Task: estimate the GW (G₀W₀@PBE) result for trigonal ordered In0.75Al0.25P (No. 156).
Answer: theoretical bandgap energy 1.76 eV
Measurements on In0.75Al0.25P (alloy, P63mc) find a band gap of 2.05 eV (nanostructure, 300 K, cathodoluminescence).

Q: What does DFT-r2SCAN give for tetragonal NbMo2 (No. 139)?
A: The lowest zone-center optical phonon frequency (negative if imaginary) is 192.2 cm-1, the ρph(300 K) in the ab plane is 4.270 μΩ cm, the phonon resistivity ρph parallel to c at T = 300 K is 5.137 μΩ cm, the dimensionless electron–phonon coupling λel-ph is 0.233 and the mean free path of electrons at 300 K is 20.34 nm.

Q: What does DFT-r2SCAN give for monoclinic LiSmP4O12 (No. 15)?
A: The formation energy per atom is -2.67 eV atom⁻¹.

Q: What does PET-MAD-S 1.6 (machine-learned potential) give for tetragonal TiInN2 (No. 123) (1/1 superlattice)?
A: The volume is 11.2 Å³ per atom.

Q: What does DFT-HSE06 give for tetragonal Cu2InAlTe4 (No. 82)?
A: The magnetic moment per atom is 0.00 Bohr magnetons per atom.

Task: estimate the r²SCAN+rVV10 result for a 2D sheet of trigonal Hf3SnSe8 (No. 164) (1 monolayer).
Answer: energy of cleavage 0.28 J m-2

Task: estimate the r²SCAN, of the electrons alone, at long wavelengths result for triclinic Ca8Si19O40F12 (No. 1).
Answer: refractive index n 1.505 and optical birefringence 0.010

Task: estimate the mBJ result for NaCl-type barium telluride (+1% isotropic strain within the (110) plane).
Answer: hole conductivity effective mass (directional harmonic mean) 0.484 mₑ

Q: What does DFT-PBEsol give for Zr3MoAl2N2 (P3m1)?
A: The volume is 15.2 Å³ per atom.

Q: What does HSE06+D3 give for orthorhombic Cu3I2Cl (No. 36)?
A: The volume is 23.9 Å³ per atom.

Task: estimate the DFT-PBE result for orthorhombic NbWMo (100) (No. 42) (4.8-Å-thick slab).
Answer: surface energy per unit area 3.24 J m-2

Q: What does DFT-PBEsol give for GaAlSb2 (P-4m2) (+1.5% biaxial strain in the (001) plane) (remark: without LO-TO splitting)?
A: The ω_max(Γ) is 317 cm-1.

Q: What does PET-MAD-S 1.6 (machine-learned potential) give for Ti2NbTaN4 (Cmmm)?
A: The Hill shear modulus is 118.7 GPa, the modulus of elasticity (Hill average) is 309.9 GPa, the Hill-averaged Poisson ratio is 0.305, the polycrystalline longitudinal sound velocity is 6.976 km s⁻¹, the vt (polycrystal) is 3.694 km s⁻¹ and the Debye temperature from elastic wave velocities is 567.7 K.

Q: What does DFT-PBEsol give for cubic LiRuGa2 (No. 225)?
A: The density of states N(E) averaged over approximately EF ± 0.2 eV is 0.414 states/eV per atom, the ⟨vF⟩ is 7.138 10⁵ m/s, the Hill shear modulus is 48.02 GPa, the modulus of elasticity (Hill average) is 128.4 GPa, the elastic tensor component C11 is 153.2 GPa and the elastic tensor component C12 is 120.8 GPa.

Q: What does DFT-r2SCAN give for spinel ZnSc2S4?
A: The electronic contribution to the dielectric constant from r2SCAN is 6.91.

Task: estimate the DFT-r2SCAN result for monoclinic NaScSe2 (No. 11).
Answer: formation energy per atom -1.82 eV atom⁻¹

Task: estimate the DFT-r2SCAN result for trigonal CsPt2Sn2 (No. 164).
Answer: magnetic moment per atom 0.00 Bohr magnetons per atom

Q: What does DFT-r2SCAN give for cubic Ca6InSbO2 (No. 225)?
A: The density is 3.77 g/cm3, the atomization energy per atom is 4.10 eV atom⁻¹ and the electronic density of states at the Fermi level N(EF) is 0.017 per eV per atom.

Q: What does DFT-r2SCAN give for tetragonal LaYTi2O6 (No. 123)?
A: The density of states N(E) averaged over approximately EF ± 0.2 eV is 0.416 states/eV per atom.

Task: estimate the DFT-r2SCAN result for hexagonal LiCaPb (No. 187).
Answer: bulk resistivity at room temperature 53.6 μΩ cm

Q: What does HSE06+D3(BJ) give for NaLiI6O16 (P-4) (at 10 GPa)?
A: The theoretical direct band gap is 3.866 eV.

Task: estimate the DFT-r2SCAN result for trigonal MgMn2Sb2 (No. 164).
Answer: electron density-of-states effective mass 1.25 mₑ, electron effective mass in the lightest direction 0.57 mₑ, effective electron mass mn* in the direction of largest mass 0.68 mₑ, splitting between the lowest and next conduction bands at the conduction band minimum 0.61 eV, hole density-of-states effective mass 2.59 mₑ and hole effective mass in the lightest direction 0.39 mₑ

Task: estimate the DFT (LDA) result for orthorhombic BaMgPt (No. 62).
Answer: magnetic moment per atom 0.00 Bohr magnetons per atom

Q: What does DFT-PBE give for cubic boron arsenide (No. 216)?
A: The volume is 14.0 Å³ per atom.
As measured, BAs (F-43m) has a volume of 13.63 Å³/atom (diffraction).

Task: estimate the DFT-PBEsol result for rhombohedral Ta2Mo3 (No. 166).
Answer: bulk elastic modulus 253 GPa

Task: estimate the r²SCAN+rVV10 result for KH (Fm-3m).
Answer: density 1.50 g/cm3, energy above the convex hull of competing phases -88 meV atom⁻¹ and atomization energy per atom 1.94 eV atom⁻¹
In the lab, KH (Fm-3m) shows a density of 1.43 g/cm³ (B1) and a cohesive energy of 1.89 eV per atom.

Q: What does DFT-r2SCAN give for orthorhombic La5Au6In7 (No. 38)?
A: The density is 9.94 g/cm3, the atomization energy per atom is 3.94 eV atom⁻¹ and the electronic density of states at the Fermi level N(EF) is 0.46 per eV per atom.

Q: What does DFT-PBE give for rutile vanadium dioxide (100) (No. 136) (9.2-Å-thick slab)?
A: The surface energy per unit area is 0.46 J m-2.

Task: estimate the DFT-PBEsol result for rock-salt rubidium bromide (No. 225).
Answer: bulk elastic modulus 14 GPa
In the lab, it shows a bulk modulus of 13.016 GPa (isothermal).

Task: estimate the RPBE result for diamond-cubic germanium (at 1 gigapascals).
Answer: density of states N(E) averaged over approximately EF ± 0.2 eV 0.021 states/eV per atom

Q: What does GW (G₀W₀@r²SCAN) give for Hf7Ge3O20 (C2) (start: r²SCAN)?
A: The theoretical bandgap energy is 6.34 eV.

Task: estimate the rev-vdW-DF2 result for trigonal antimony telluroiodide (No. 156).
Answer: magnetic moment per atom 0.00 Bohr magnetons per atom